Formula & Symmetry & System & Functional & Remark & Result & observed \\
\hline
CdSe & P42/mnm & - & LDA & - & calculated E$_g$ (direct) 0.434 eV & CdSe (P63mc): band gap 1.74 eV (300 K) \\
Cd2ScPd3 & P4/mmm & on the lattice of Mg2ScPd3 & M06-SX & - & mean density of states in a window of roughly ±0.2 eV centred on E$_F$ 0.295 states/eV per atom & - \\
dimorphite (tetraarsenic trisulfide) & No. 62 & - & r²SCAN & - & atomisation energy per atom 3.05 eV atom⁻¹ & - \\
CoEu$_2$BaO$_5$ & No. 71 & - & r2SCAN+U & - & elastic modulus c$_{11}$ 253 GPa; elastic modulus c$_{12}$ 60.6 GPa; elastic modulus c$_{13}$ 95.1 GPa; elastic modulus c$_{22}$ 246 GPa; elastic modulus c$_{23}$ 67.1 GPa; elastic modulus c$_{33}$ 235 GPa & - \\
Ba3Sn2O7 & Cmmm & - & r²SCAN & - & electron effective mass 0.32 m_e & - \\
Ti$_2$LiN$_3$ & No. 71 & - & r²SCAN & - & mean Bader basin volume V$_{Bader}$ of Li 2.8 Å^3; mean Bader basin volume V$_{Bader}$ of Ti 7.2 Å^3; mean Bader basin volume V$_{Bader}$ of N 12.8 Å^3 & - \\
Pb$_3$GeBr$_8$ & No. 166 & - & HSE & - & calculated smallest direct gap 2.87 eV; calculated fundamental gap including spin–orbit effects 2.67 eV; calculated direct gap E$_g$,dir with spin-orbit coupling included 2.77 eV & - \\
KSbO3-type potassium bismuthate & - & - & r²SCAN & - & average volume per atom 17 Å^3/atom & - \\
PtGe$_2$Te$_2$Se$_2$ & No. 12 & p-type conduction & r2SCAN+SOC & The undoped crystal's own electrons and holes change the coefficient by 10 μV/K or more up to 10¹⁸ per cm³ at 300 K, up to 10¹⁹ at 600 K and up to 10²⁰ at 900 K, and the second set's often at heavier doping and lower temperature too. Those values, of which some even have their sign reversed, hang on the gap, and on giving electrons and holes the same relaxation time. r2SCAN usually makes a gap too narrow. HSE06 gives these bands a gap of 0.40 eV & 600 K Seebeck coefficient when doped to 1e+18 carriers per cubic centimeter -24 μV K⁻¹; 600 K Seebeck coefficient when doped to 1e+19 carriers per cubic centimeter 133 μV K⁻¹; 600 K Seebeck coefficient when doped to 1e+20 carriers per cubic centimeter 206 μV K⁻¹; 600 K Seebeck coefficient when doped to 1e+21 carriers per cubic centimeter 68 μV K⁻¹ & - \\
PdTlH$_2$Cl$_8$ & No. 2 & - & r2SCAN+rVV10 & - & barycentre of the filled part of the H 1s band referenced to the valence band edge E$_v$ -5.98 eV; occupation n_3p per Cl atom 5.3; barycentre of the filled part of the Cl 3p band referenced to the valence band edge E$_v$ -2.51 eV & - \\
chalcopyrite magnesium silicon nitride & No. 122 & - & r2SCAN+rVV10 & - & shear modulus 106 GPa; E 267 GPa & MgSiN2 (Pna21): shear modulus 113 GPa (powder), Young's modulus 281 GPa (ceramic) \\
carbon diselenide & No. 62 & - & r2SCAN+D3(BJ) & - & electron effective mass 1.27 m_e & - \\
Tl2ThU3O12 & R-3m & - & r²SCAN & - & heat of formation -3.0 eV atom⁻¹ & - \\
ZnNiGe & No. 216 & spin-orbit: if heavy & r2SCAN with the coupling to phonons & - & Sommerfeld coefficient γ (r2SCAN, SOC-corrected where applicable) 4.24 mJ/(mol K²) & - \\
Sr2GaNbO6 & I4/m & - & GGA-PBEsol & - & lowest zone-centre optic mode frequency (negative when imaginary) 16.58 1/cm; mean electronic dielectric constant ε$_∞$ 4.818; long-wavelength index of refraction (isotropic average) 2.195; optical birefringence (extraordinary minus ordinary) 0.013 & - \\
VBiRbI$_6$ & No. 149 & - & r2SCAN+U+rVV10 & - & magnetic moment per atom 0.0 μ_B/atom & - \\
Al$_{11}$RuSr & No. 12 & - & r²SCAN & - & resistivity–mean free path product along the worst axis 20.6 ×10⁻¹⁶ Ω m² & - \\
TiNi5Si & P4/mmm & - & r²SCAN & - & Ti 3d partial density of states at the Fermi level per eV per Ti atom 0.13; Ni 3d partial density of states at the Fermi level per eV per Ni atom 0.14; Si 3p partial density of states at the Fermi level per eV per Si atom 0.22 & - \\
BaSiF6 & Fm-3m & - & HISS & - & calculated band gap 10.2 eV & - \\
hafnon (hafnium orthosilicate) & - & molybdenum-for-silicon substitution & r2SCAN with HSE06 band edges & - & double donor level (2+/+) above E$_v$ 2.98 eV; double donor level (2+/+) below E$_c$ 4.27 eV; donor level (+/0) above E$_v$ 3.77 eV; donor level (+/0) below E$_c$ 3.47 eV; acceptor level (0/-) above E$_v$ 5.21 eV; acceptor level (0/-) below E$_c$ 2.03 eV & - \\
alpha-WNbLiO$_6$ (001) surface & - & Li termination above 2 O, from the bulk band edges & HSE & - & E$_{vac}$ − E$_{CBM}$ 3.7 eV & - \\
Be$_3$ZnSe$_4$ & No. 121 & - & G0W0 from r2SCAN, before the exciton & - & calculated G0W0 band gap without excitonic effects 4.18 eV & - \\
Al$_4$RuMg & No. 51 & - & r²SCAN & - & real part of the dielectric function at 633 nm 12; optical dielectric constant (imaginary part, 633 nm) 31 & - \\
FeCo$_3$MgO$_8$ & No. 12 & - & r2SCAN+U & - & elastic modulus c$_{44}$ 48.0 GPa; elastic modulus c$_{55}$ 43.1 GPa; elastic modulus c$_{66}$ 112 GPa; elastic modulus c$_{35}$ -0.7 GPa & - \\